Task: estimate the DFT (r2SCAN) result for cubic IrAsTe (P2₁3, No. 198).
Answer: formation energy per atom -0.50 eV atom⁻¹

Q: What does r2SCAN+D3(BJ) give for Al3GaS4F4 (P3m1)?
A: The formation energy per atom is -2.10 eV atom⁻¹.

Q: What does DFT (PBEsol) give for La3Tl3S3TeSe2 (Cm)?
A: The formation energy per atom is -1.40 eV atom⁻¹.

Task: estimate the optB88-vdW result for tetragonal In₂CuAgTe₄ (I4̄2m, No. 121) (remark: doubtful: it includes the strain energy of another functional's geometry).
Answer: formation energy per atom -0.23 eV atom⁻¹

Task: estimate the rev-vdW-DF2 result for orthorhombic PtRuMoW (Ama2, No. 40) (remark: doubtful: it includes the strain energy of another functional's geometry).
Answer: formation energy per atom -0.01 eV atom⁻¹

Task: estimate the hybrid DFT (HSE06) result for orthorhombic Ti₃Sc (Pmmn, No. 59) (remark: doubtful: it includes the strain energy of another functional's geometry).
Answer: formation energy per atom 0.06 eV atom⁻¹

Q: What does OFR2 give for hexagonal InNi₂Ag (P6₃/mmc, No. 194)?
A: The formation energy per atom is 0.06 eV atom⁻¹.

Task: estimate the DFT (r2SCAN) result for tetragonal ordered Ba₀.₅Ca₀.₅F₂ (I4₁/amd, No. 141).
Answer: formation energy per atom -4.16 eV atom⁻¹

Task: estimate the WC result for monoclinic Pd₂YLaO₅ (Pm, No. 6) (remark: doubtful: it includes the strain energy of another functional's geometry).
Answer: formation energy per atom -2.23 eV atom⁻¹

Q: What does PET-MAD-S 1.6 (machine-learned potential) give for rhombohedral Sc₃YC₂ (R3̄m, No. 166)?
A: The formation energy per atom is -0.55 eV atom⁻¹.

Task: estimate the DFT (r2SCAN) result for rhombohedral Cu₂Ti₃Hf₂ (R3m, No. 160).
Answer: formation energy per atom -0.03 eV atom⁻¹

Task: estimate the r2SCAN+rVV10 result for tetragonal K₂CsSbS₄ (I4̄2m, No. 121).
Answer: formation energy per atom -1.04 eV atom⁻¹

Q: What does RPBE give for hexagonal In₂SrAs₂ (P6₃/mmc, No. 194)?
A: The formation energy per atom is -0.59 eV atom⁻¹.

Task: estimate the DFT (r2SCAN) result for orthorhombic BeEu₃O₅ (Pnma, No. 62).
Answer: formation energy per atom -3.18 eV atom⁻¹

Task: estimate the DFT (r2SCAN) result for rhombohedral Co₃FeSi₄ (R3, No. 146).
Answer: formation energy per atom -0.42 eV atom⁻¹

Task: estimate the r2SCAN+rVV10 result for monoclinic Bi₂NdRb₃S₆ (C2/m, No. 12).
Answer: formation energy per atom -1.34 eV atom⁻¹

Task: estimate the DFT (r2SCAN) result for monoclinic Ag₆YCa (C2/m, No. 12).
Answer: formation energy per atom -0.19 eV atom⁻¹

Q: What does DFT (r2SCAN) give for Si3N4 (P-43m)?
A: The formation energy per atom is -1.03 eV atom⁻¹.
Experiment gives Si3N4 (P63) a formation enthalpy of -1.226 eV/atom (powder, 298.15 K, fluorine combustion calorimetry).

Q: What does r2SCAN+U give for tetragonal URaRbO₄ (I4mm, No. 107)?
A: The formation energy per atom is -3.10 eV atom⁻¹.

Q: What does DFT (r2SCAN) give for orthorhombic Co₃KO₆ (Pmm2, No. 25)?
A: The formation energy per atom is -1.34 eV atom⁻¹.

Q: What does DFT (r2SCAN) give for La2Al3Ge4 (Cmce)?
A: The formation energy per atom is -0.54 eV atom⁻¹.

Q: What does DFT (r2SCAN) give for tetragonal InBa₂ (I4/mmm, No. 139)?
A: The formation energy per atom is -0.41 eV atom⁻¹.

Q: What does PET-OMAD-S (machine-learned potential) give for HgBeS2 (R3m)?
A: The formation energy per atom is -0.52 eV atom⁻¹.

Q: What does DFT (r2SCAN) give for Ca2MgIr4Ge3 (P-4m2)?
A: The formation energy per atom is -0.68 eV atom⁻¹.

Task: estimate the DFT (r2SCAN) result for Ag3(AsO4)2 (P21/c).
Answer: formation energy per atom -0.77 eV atom⁻¹

Q: What does r2SCAN+D3(BJ)-ATM give for triclinic Zn₂Au₃Cu₃Ba₈ (P1, No. 1)?
A: The formation energy per atom is -0.31 eV atom⁻¹.

Task: estimate the DFT (r2SCAN) result for cubic Al₇Zn (Fm3̄m, No. 225).
Answer: formation energy per atom 0.02 eV atom⁻¹

Q: What does hybrid DFT (HSE06) give for tetragonal CuSr₂N₂ (I4/mmm, No. 139) (remark: doubtful: it includes the strain energy of another functional's geometry)?
A: The formation energy per atom is -0.28 eV atom⁻¹.

Q: What does r2SCAN+U give for orthorhombic Fe₃O₄ (Imma, No. 74)?
A: The formation energy per atom is -1.65 eV atom⁻¹.
Experiment gives Fe3O4 (magnetite, α, Fd-3m) a formation enthalpy of -1118.4 kJ/mol (298 K).

Q: What does DFT (LDA) give for trigonal Ti₃CN₂ (P3̄m1, No. 164)?
A: The formation energy per atom is -1.78 eV atom⁻¹.

Task: estimate the hybrid DFT (HSE06) result for orthorhombic AgK₂As (Cmcm, No. 63).
Answer: formation energy per atom -0.45 eV atom⁻¹

Task: estimate the DFT (LDA) result for monoclinic SnPdSe₃ (C2/m, No. 12) (remark: doubtful: it includes the strain energy of another functional's geometry).
Answer: formation energy per atom -0.26 eV atom⁻¹